Calculated properties

formula & symmetry & system & theory & remark & result & experimental value \\
\hline
triclinic ordered Hf$_{0.25}$Zr$_{0.75}$O$_2$ & P1, #1 & Al$_\text{Hf}$ & r2SCAN with HSE06 band edges & - & luminescence band width at 300 K for capture of an electron by the defect with charge 0 0.69 eV & - \\
LaCrTeO6 & P-31c & - & HSE & - & calculated bandgap energy 4.50 eV & - \\
monoclinic Ba2 Ce1 Cs3 O6 & C2/m, #12 & - & r²SCAN & - & cerium 4f occupation number per atom 0.9; mean energy of the filled cerium 4f states measured from the Fermi level -0.54 eV; oxygen 2p occupation number per atom 5.1; mean energy of the filled oxygen 2p states measured from the Fermi level -0.90 eV & - \\
orthorhombic Ge1 Nb1 Pt1 & Pnma, #62 & (001) slab, top layer Nb, then Ge & r²SCAN & - & vacuum work function 4.53 eV & - \\
orthorhombic sodium iron trifluoride & Cmcm, #63 & (130) slab, top layer NaF, then 2 F, from the bulk band edges & HSE & - & surface electron affinity χ 0.64 eV & - \\
orthorhombic Al1 Ga1 Mn1 & Amm2, #38 & - & r²SCAN & - & crystal density 5.16 g/cm³; formation energy ΔE$_{cp}$ relative to the most competing phases 59 meV/atom; E$_{coh}$ 3.39 eV atom⁻¹; electronic DOS g(E$_F$) 0.43 per eV per atom & - \\
tetragonal As2 Ba1 Ge1 Sn1 & P4$_2$mc, #105 & temperature: 300, bands: hse06, carriers: electrons, doping: 19 & derived from AMSET without the carriers' screening of phonons (r2SCAN's bands fitted to HSE06's, with spin-orbit coupling), and from the phonons' Boltzmann equation (r2SCAN) & - & peak dimensionless figure of merit for electron carriers at 300 K with the calculated phonon thermal conductivity κ$_{ph}$ 0.37 & - \\
monoclinic Ba3 Ni1 Zn3 & C2/m, #12 & - & r²SCAN & - & Ba 5d partial density of states at the Fermi level per eV per Ba atom 0.85; Ni 3d partial density of states at the Fermi level per eV per Ni atom 0.40; Zn 3d partial density of states at the Fermi level per eV per Zn atom 0.005 & - \\
Hf2SiAsTe2 & - & neutral Si vacancy in a sheet, 54-atom cell, from the pure elements & HSE & doubtful: it includes the strain energy of another functional's geometry & energy of formation 0.92 eV & - \\
orthorhombic ordered Ta$_{0.5}$Nb$_{0.5}$O$_2$ & Cmmm, #65 & - & r²SCAN & - & shortest Ta–O distance 1.99 Å; shortest Nb–O distance 2.03 Å & - \\
monoclinic N4 Sr3 U1 & P2/c, #13 & - & r²SCAN & - & E_above_hull 0.0 meV/atom; E$_{coh}$ 5.04 eV atom⁻¹; crystal density 6.71 g/cm³; formation energy with SOC -1.314 eV atom⁻¹ & - \\
orthorhombic C1 Ga4 O4 & Cmc2$_1$, #36 & - & r²SCAN & - & vibrational free energy at 50 K 73 meV/atom; vibrational free energy at 100 K 71 meV/atom; vibrational free energy at 200 K 63 meV/atom; vibrational free energy at 298 K 47 meV/atom; vibrational free energy at 600 K -35 meV/atom; vibrational free energy at 1000 K -199 meV/atom & - \\
tetragonal Ga1 Mg4 Sn2 & I4/mmm, #139 & - & r²SCAN & - & Re(ε) at 633 nm -12; ε$_2$ at 633 nm 33 & - \\
Li3As & P63/mmc & (10-10) surface, ending in half a plane of Li over Li2As & r²SCAN & - & surface energy per unit area 0.51 J m-2 & - \\
hexagonal plutonium trifluoride & P6$_3$/mmc, #194 & - & r2SCAN+U & - & volume per atom 13.1 A^3/atom & - \\
orthorhombic Ga1 In1 S3 & Cmc2$_1$, #36 & - & GW (G0W0 from r2SCAN) & - & calculated smallest direct gap 3.18 eV; quasiparticle renormalization factor Z at the VBM 0.76; Z factor at the conduction band edge 0.80; calculated band gap including spin-orbit coupling 3.02 eV; calculated lowest direct energy gap with spin–orbit effects 3.17 eV & Ga1 In1 S3 (P61): band gap = 2.73 eV (imaging spectroscopic ellipsometry) \\
FrGdO2 & P63/mmc & - & r²SCAN & - & elastic modulus c$_{11}$ 181 GPa; elastic modulus c$_{12}$ 58.1 GPa; elastic modulus c$_{13}$ 32.4 GPa; elastic modulus c$_{33}$ 138 GPa; elastic modulus c$_{44}$ 19.6 GPa & - \\
bromellite (beryllium oxide) & - & C$_\text{O}$, under the most favorable growth conditions for the defect & r2SCAN with HSE06 band edges & - & defect formation enthalpy with the Fermi energy at midgap 4.82 eV & - \\
orthorhombic H2 I1 Rb1 & Pmmn, #59 & - & r2SCAN+rVV10 & - & calculated bandgap energy 4.93 eV & - \\
monoclinic Cu5 O10 V2 & P2$_1$/c, #14 & (10$\bar{2}$) slab, top layer Cu, then O, from the bulk band edges & r²SCAN & - & surface ionisation energy 6.13 eV & - \\
monoclinic Co1 Ir1 Nb10 & C2/m, #12 & - & MACE-MPA-0 (machine-learned potential) & - & bulk modulus B 212 GPa & - \\
triclinic S6 Sb2 Tl2 U1 & P$\bar{1}$, #2 & - & r2SCAN+rVV10 & - & antimony 5s occupation number per atom 1.8; band center ε_5s − E$_{VBM}$ of occupied Sb states -8.53 eV; antimony 5p occupation number per atom 2.3; sulfur 3p occupation number per atom 4.5; band center ε_3p − E$_{VBM}$ of occupied S states -2.84 eV & - \\
tetragonal Mo1 Sn1 Ti2 & P4/mmm, #123 & - & r²SCAN & - & bare conduction-electron plasma energy E$_p$ 3.36 eV; unscreened plasma energy (minimum over polarisation directions) 3.23 eV; energy of the lowest plasmon mode 14.80 eV; solar absorptance of an opaque sample 44 %; luminous transmittance of a 10 nm thick film 16 %; width of the hyperbolic region 0.00 eV & - \\
Ru2Sn & Pnma & - & r2SCANh & - & crystal density 11.48 g/cm³; formation energy ΔE$_{cp}$ relative to the most competing phases 227 meV/atom & - \\
CeCuHf2N4 & Cmcm & +2.4% biaxial strain in the (001) plane & HSE & - & D(E) averaged from about 0.4 eV below to about 0.4 eV above E$_F$ 0.098 states/eV per atom; spin polarisation in the vicinity of the Fermi level 58.54 %; largest on-site spin moment 0.841 Bohr magnetons & - \\
rhombohedral O2 Rb1 Tm1 & R$\bar{3}$m, #166 & Ba$_\text{Rb}$, under the most favorable growth conditions for the defect & r2SCAN with HSE06 band edges & further charges may be stable & ΔE$_f$(q = +1) with the Fermi energy at the VBM -2.58 eV & - \\
orthorhombic C$_4$H$_{12}$CdI$_2$N$_4$S$_4$ & Fdd2, #43 & - & rVV10 & - & calculated bandgap energy 2.28 eV & - \\
orthorhombic Al4 Cu1 Pd2 & Cmmm, #65 & - & rev-vdW-DF2 & - & calculated bandgap energy 0.00 eV & - \\
TiNbZn & Imm2 & on the lattice of TiNbAl & HISS & - & D(E) averaged from about 0.2 eV below to about 0.2 eV above E$_F$ 0.345 states/eV per atom; mean carrier speed at the Fermi energy 4.811 10⁵ m/s & - \\
monoclinic P3 S4 Y8 & C2/m, #12 & - & r²SCAN & - & spectral reflectance R(λ) at 450 nm 22 %; spectral reflectance R(λ) at 550 nm 22 %; spectral reflectance R(λ) at 633 nm 42 %; spectral reflectance R(λ) at 650 nm 47 % & - \\
amorphous AsTeSe (atomic ratio As:Te:Se = 23:16:61) & - & - & r2SCAN+rVV10 & a learned potential made the glass & mass per unit volume 4.641 g/cm³; E-modulus 15.022 GPa; average coordination number 2.260; average bond distance 2.469 Å; formation energy 0.022 eV atom⁻¹ & - \\
tetragonal B1 Ca1 Rh2 Zn2 & P4/mmm, #123 & - & r²SCAN & - & EFG V$_{zz}$ (Ca) -1.87 ×10²¹ V/m²; asymmetry parameter η of the Ca EFG tensor 0.00; magnitude of C$_Q$(Ca) 1.84 MHz; highest ν$_{NQR}$(Ca) 0.395 MHz; EFG V$_{zz}$ (Rh) -3.94 ×10²¹ V/m²; asymmetry parameter η of the Rh EFG tensor 0.96 & - \\